| formula | symmetry | case | functional | remark | calculated band gap [eV] | lab value |
|---|---|---|---|---|---|---|
| Y2Ni3PdGe4 | P-4m2 | - | r²SCAN | - | 0.00 | - |
| RbYbSe2 | P6_3/mmc | - | r²SCAN | 4f levels left out | 2.44 | - |
| ZrSn2S6 | P-31c | - | LDA | - | 0.24 | - |
| Bi2Sb4O8Te | P-1 | - | HSE06 | - | 2.29 | - |
| Yb(H2PO2)3 | C2/m | - | HSE06 | - | 4.82 | - |
| Zn2MnO3 | Cc | - | HSE06 | - | 1.86 | - |
| InGa6As5Sb2 | Imm2 | -1% (001) biaxial strain | r²SCAN | - | 0.16 | - |
| K2IrBr6 | C2/m | - | HSE06 | - | 0.54 | - |
| RbTi2Cl7 | P2_1/m | - | HSE06 | - | 2.77 | - |
| C7H10NO5P | P-1 | - | HSE06 | - | 4.49 | - |
| RbKBr2 | P4/mmm | - | HSE06 | - | 5.56 | - |
| AlSe | P6_3mc | - | r²SCAN+rVV10 | - | 1.46 | - |
| Cd3Ga2As2Se2S | Cm | - | DD-r²SCANH with spin-orbit coupling | - | 1.39 | - |
| Sr2InGaN | P2_1/m | - | HSE06 | - | 0.00 | - |
| Pb8Zr7NbO24 | Pm-3m | - | r²SCANh | - | 0.00 | - |
| ZnCdO2 | P4/mmm | - | HSE06 | - | 0.91 | - |
| LaRu2AsP | I4mm | - | WC | - | 0.00 | - |
| Pb3CdSn2Se6 | Amm2 | - | WC | - | 0.00 | - |
| Ca2AsF | Pmmn | - | HSE06 | - | 1.77 | - |
| Nb3Sb2Te5 | I-43m | - | HSE06 | - | 1.25 | - |
| Sr5CaO6 | C2/m | - | HSE06 | - | 4.84 | - |
| Li2BaTiO4 | I-42m | - | DD-RSH-CAM | - | 7.70 | - |
| Cs2TiBr4I2 | Immm | - | BEEF-vdW | - | 1.17 | Cs2TiBr4I2 (phase not stated): band gap = 1.38 eV |
| InAl2As3 | Cc | - | r²SCANh | - | 2.22 | - |
| ZnSnP14 | Pnma | - | HSE06 | - | 1.88 | band gap = 1.6 eV |
| Ba3Ga2Ge2(010) surface | Immm | film 7.5 angstroms in thickness | WC | - | 0.00 | - |
| ScMgPtIn | F-43m | - | r²SCAN | - | 0.00 | - |
| Pb4S3Se | P4/mmm | - | r²SCAN0 | - | 1.54 | - |
| Cs2HgO2 | I4/mmm | - | r²SCAN | - | 2.60 | - |
| Pr3BiO6 | Ia-3 | - | HSE06 | 4f levels left out | 3.52 | - |
| Pb2MoO5 | I4mm | - | GW (G₀W₀@HSE06) | - | 4.31 | Pb2MoO5 (C2/m): band gap = 4.25 eV (single crystal, optical absorption edge) |
| Hf5Fe4Ga | P4/mmm | - | r²SCAN | - | 0.00 | - |